Calculated properties

With r2SCAN meta-GGA, we obtain for ThSi (Pnma) an atomic volume of 24.4 Å³ per atom. Measurements on it find a volume of 24.08 Å³/atom (diffraction).
Calculations on YSiB$_2$ (#55) with r2SCAN meta-GGA yield an atomic volume of 14.2 Å³ per atom.
Calculations on thallium cadmium platinum sulfide (Tl$_2$Cd$_2$Pt$_3$S$_6$) (#166) with r2SCAN+rVV10 yield an atomic volume of 22.2 Å³ per atom.
With r2SCAN meta-GGA, we obtain for LuRhIn intermetallic (#62) an atomic volume of 20.3 Å³ per atom. In the lab, LuRhIn (Pnma) shows a volume of 20.16 Å³/atom (diffraction).
Calculations on iron tetrapolyvanadate (Fe$_2$V$_4$O$_{13}$) (#12) with r2SCAN+U yield an atomic volume of 21.4 Å³ per atom. Measurements on Fe2V4O13 (P21/c) find a volume of 14.63 Å³/atom (153 K, diffraction).
With r2SCAN+rVV10, we obtain for Na$_3$CrO$_3$F$_3$ (#1) an atomic volume of 12.1 Å³ per atom.
With GGA-PBEsol, we obtain for B2AsSb (P-4m2) (+3% biaxial strain in the (100) plane) an atomic volume of 16.5 Å³ per atom.
With r2SCAN+rVV10, we obtain for K2NiF4-type Rb2ZnF4 (I4/mmm) an atomic volume of 16.3 Å³ per atom.